Computed values

According to r2SCAN, SrScGe [P4/nmm, tetragonal] (remark: the magnetic order is undecided) has a largest atomic moment of 0.47 μB, a magnetisation of 0.14 T, a size of the spin polarisation at Fermi level of 98 % and a lead of parallel spins over the best other order of 0.0 meV per magnetic atom.
At the r2SCAN level, NdMn$_2$Ge$_2$ [I4/mmm, tetragonal] (remark: 4f moments left out) shows a largest atomic moment of 3.64 μB, a magnetisation of 0.00 T, a size of the spin polarisation at Fermi level of 0.00 % and a lead of parallel spins over the best other order of -76 meV per magnetic atom. Measurements on NdMn2Ge2 (I4/mmm) find an ordered moment of 2.7 μB (for Mn, 2 K, neutron diffraction) and a saturation moment per atom of 1.2 μB (ThCr2Si2 type, powder, 4.2 K, at 20 kOe, Faraday method).